{"formula": "MnTa4S8", "sg": "No. 194", "xc": "r2SCAN+rVV10", "mean atomic volume [A^3/atom]": 18.3}
{"formula": "Ca2CuTcO6", "sg": "No. 14", "xc": "r2SCAN+U", "mean atomic volume [A^3/atom]": 11.4}
{"formula": "ScIr3B", "sg": "No. 221", "xc": "DFT (r2SCAN)", "mean atomic volume [A^3/atom]": 14.0, "experimental value": "volume 12.79 Å³/atom (diffraction)"}
{"formula": "Co6CuGa5", "sg": "No. 71", "xc": "DFT (r2SCAN)", "mean atomic volume [A^3/atom]": 11.6}
{"formula": "double perovskite Ba2LuNbO6", "xc": "hybrid DFT (HSE06)", "mean atomic volume [A^3/atom]": 14.7}
{"formula": "Sr3SnSeS3", "sg": "No. 221", "xc": "DFT (r2SCAN)", "mean atomic volume [A^3/atom]": 27.7}
{"formula": "Hf3Zn5", "sg": "No. 63", "xc": "DFT (r2SCAN)", "mean atomic volume [A^3/atom]": 16.8}
{"formula": "Ba4SrNb3O12", "sg": "No. 229", "xc": "DFT (r2SCAN)", "mean atomic volume [A^3/atom]": 15.0}
{"formula": "Sr2MgWO6 (strontium magnesium tungstate)", "sg": "No. 12", "xc": "DFT (r2SCAN)", "mean atomic volume [A^3/atom]": 12.4}
{"formula": "BeZnS2", "sg": "No. 26", "xc": "hybrid DFT (HSE06)", "mean atomic volume [A^3/atom]": 17.0}
{"formula": "Na2CoGaO4", "sg": "No. 166", "xc": "r2SCAN+U", "mean atomic volume [A^3/atom]": 9.7}
{"formula": "C6H18Si2S", "sg": "C2/c", "xc": "r2SCAN+rVV10", "mean atomic volume [A^3/atom]": 9.9, "experimental value": "volume 10.43 Å³/atom (100 K, diffraction)"}